HSEsol run on Tl2Ba2CaCu2O8 in I4/mmm finished: volume per atom = 14.4 Å³/atom [measured: volume = 14.52 Å³/atom (diffraction)]
SOGGA run on tetragonal LaNi2In2B in P4/mmm finished: volume per atom = 16.9 Å³/atom
GGA-PBEsol run on orthorhombic Sc3Te(041) surface in Cmcm finished: E_vac − EF = 3.54 eV
r²SCAN run on orthorhombic MgVO3 in Cmcm, uniaxial strain ε = -1% along [001] (remark: without LO-TO splitting) finished: ω_max(Γ) = 994 cm-1
r²SCAN run on monoclinic La4CNF2 in P2/m finished: La 5d partial density of states at the Fermi level per eV per La atom = 0.60, La 4f partial density of states at the Fermi level per eV per La atom = 0.099, C 2p partial density of states at the Fermi level per eV per C atom = 0.057, N 2p partial density of states at the Fermi level per eV per N atom = 0.028, F 2p partial density of states at the Fermi level per eV per F atom = 0.026
r2SCAN+U run on K4CoO4 in P42/nmc finished: maximum phonon frequency = 658 cm-1, average phonon frequency = 241 cm-1, first-moment Debye temperature = 462 K, largest frequency gap in the phonon band structure = 235 cm-1, ZPE = 44.8 meV/atom, heat capacity per unit mass at constant volume and 298 K = 0.698 J g⁻¹ K⁻¹
r²SCAN run on monoclinic Na4MgSi2Se6 in C2 (remark: signs depend on the cell's orientation) finished: EO coefficient r22 = 0.40 pm/V, EO coefficient r61 = 0.39 pm/V, EO coefficient r32 = -0.35 pm/V, EO coefficient r41 = -0.25 pm/V, EO coefficient r52 = 0.22 pm/V, EO coefficient r43 = -0.14 pm/V
r²SCAN run on KAg3S2 in Fd-3m finished: principal EFG component Vzz at the K site = 0.084 ×10²¹ V/m², ηQ(K) = 0.00, unsigned quadrupole coupling constant (QCC) of K = 0.123 MHz, highest nuclear quadrupole resonance frequency of potassium = 0.061 MHz, principal EFG component Vzz at the Ag site = -17.5 ×10²¹ V/m², ηQ(Ag) = 0.03
r²SCAN run on defect chalcopyrite cadmium thiogallate finished: high-frequency dielectric constant = 5.36, vibrational part of the static dielectric constant = 3.37, optical index n = 2.32, Δn = 0.006, below-gap reflectance = 0.157, electronic polarizability αe = 22.6 Å³ per formula unit [measured: electronic permittivity = 6.2 (along c, 300 K), refractive index = 2.3 (single crystal, at 500 nm, in the basal plane)]
r²SCAN run on tetragonal LaRuRhGa2 in I-4m2 finished: bulk resistivity times mean free path along the axis where the product is largest = 35.9 ×10⁻¹⁶ Ω m²
r²SCAN run on a-Fe80P13C7 (at.%) (remark: a learned potential made the glass) finished: specific heat capacity in the harmonic approximation at 100 K = 0.248 J g⁻¹ K⁻¹, specific heat capacity in the harmonic approximation at 150 K = 0.343 J g⁻¹ K⁻¹, specific heat capacity in the harmonic approximation at 200 K = 0.397 J g⁻¹ K⁻¹, specific heat capacity in the harmonic approximation at 250 K = 0.428 J g⁻¹ K⁻¹, specific heat capacity in the harmonic approximation at 300 K = 0.448 J g⁻¹ K⁻¹, specific heat capacity in the harmonic approximation at 400 K = 0.470 J g⁻¹ K⁻¹
r²SCAN run on orthorhombic CuNi3 in Fmmm finished: density of states N(E) averaged over approximately EF ± 0.4 eV = 0.960 states/eV per atom, degree of spin polarisation around EF = -66.99 %, largest normal-mode wavenumber at the simulation cell's Brillouin-zone center = 300.2 cm-1, largest single-site spin moment (m_max) = 0.743 Bohr magnetons
HSE run on ZnTiN2 in Pna21 finished: a-axis lattice thermal conductivity at 300 K (BTE, HSE06) = 24.58 W/(m·K), BTE-calculated LTC along the b axis at 300 K using HSE06 = 25.27 W/(m·K), lattice part of the thermal conductivity parallel to c at 300 K (Boltzmann transport theory, HSE06 hybrid DFT) = 24.88 W/(m·K), cutoff MFP giving half of the total lattice thermal conductivity at 300 K by the BTE with the HSE06 hybrid functional = 186.3 nm, mean phonon thermal conductivity κph at 300 K for isotopically pure material (Boltzmann transport, HSE06) = 25.64 W/(m·K), proportion of heat-carrying phonon scattering due to 4-phonon interactions at 300 K (Peierls-Boltzmann equation, HSE06 hybrid functional) = 3.8 %
HSE run on ceria (CeO2) in Fm-3m, interstitial Co (remark: further charges may be stable) finished: zero-phonon line for electron capture in charge state +3 = 2.89 eV, dFC (electron capture, initial charge state +3) = 1.24 eV, mean phonon energy of the q → q − 1 electron-capture transition with q = +3 = 49 meV, lower bound on the HR factor for electron capture at charge +3 = 25.1, configuration-coordinate crossing-point barrier for electron capture by the +3 charge state = 0.55 eV, luminescence band maximum for radiative capture of an electron by the defect with charge +3 = 1.65 eV
r²SCAN run on monoclinic potassium carbodiimide in C2/m finished: energy offset between the first and second valence bands = 0.07 eV
r2SCAN+rVV10 run on non-crystalline (Ga2O3)0.378(In2O3)0.303(SnO2)0.185(ZnO)0.134 (remark: a learned potential made the glass) finished: specific heat capacity in the harmonic approximation at 100 K = 0.182 J g⁻¹ K⁻¹, specific heat capacity in the harmonic approximation at 150 K = 0.266 J g⁻¹ K⁻¹, specific heat capacity in the harmonic approximation at 200 K = 0.332 J g⁻¹ K⁻¹, specific heat capacity in the harmonic approximation at 250 K = 0.381 J g⁻¹ K⁻¹, specific heat capacity in the harmonic approximation at 300 K = 0.417 J g⁻¹ K⁻¹, specific heat capacity in the harmonic approximation at 400 K = 0.463 J g⁻¹ K⁻¹
r²SCAN run on tetragonal MnPd5Al in P4/mmm finished: stiffness coefficient c11 = 198 GPa, stiffness coefficient c12 = 108 GPa, stiffness coefficient c13 = 137 GPa, stiffness coefficient c33 = 179 GPa, stiffness coefficient c44 = 67.6 GPa, stiffness coefficient c66 = 66.3 GPa
r²SCAN run on tetragonal Li4CuZnGa2 in P-4m2 finished: fraction of daylight transmitted by a 10-nm-thick film = 70 %, hyperbolic bandwidth = 0.00 eV, average interband ε₂ between 800 and 2500 nm = 18
r2SCAN with spin–orbit coupling run on trigonal RbCaBiCl6 in P-31c finished: spin splitting of the valence band = 0.00 meV, k-linear spin-splitting coefficient of the valence band = 0.00 eV Å, spin splitting of the conduction band = 0.00 meV, k-linear conduction-band spin-splitting coefficient = 0.00 eV Å
r²SCAN run on orthorhombic K2H(BH4) in Imm2 finished: E_above_hull = 54 meV/atom, cohesive energy = 2.81 eV atom⁻¹, calculated density = 1.40 g/cm^3
r²SCAN run on GdMgZn2 in Fm-3m finished: real part of the dielectric function at 633 nm = 1.9, absorptive part ε2 of the complex permittivity for 633 nm light = 21
r2SCAN+rVV10 run on monoclinic LiCu5Br12 in C2/m finished: total magnetic moment per atom = 0.00 μ_B/atom
r²SCAN run on Ca3GaAs3 in Pnma finished: modulus of rigidity = 32.5 GPa, tensile modulus = 80.0 GPa, Poisson's coefficient ν = 0.23, calculated density = 4.01 g/cm^3, bulk modulus −V(∂P/∂V) = 49.2 GPa, universal anisotropy = 0.11 [measured: density = 4.02 g/cm³ (orthorhombic, calculated from X-ray cell)]
r²SCAN run on V2W2Mo3 in C2/m, (001) surface, ending in V over W finished: E_vac − EF = 3.69 eV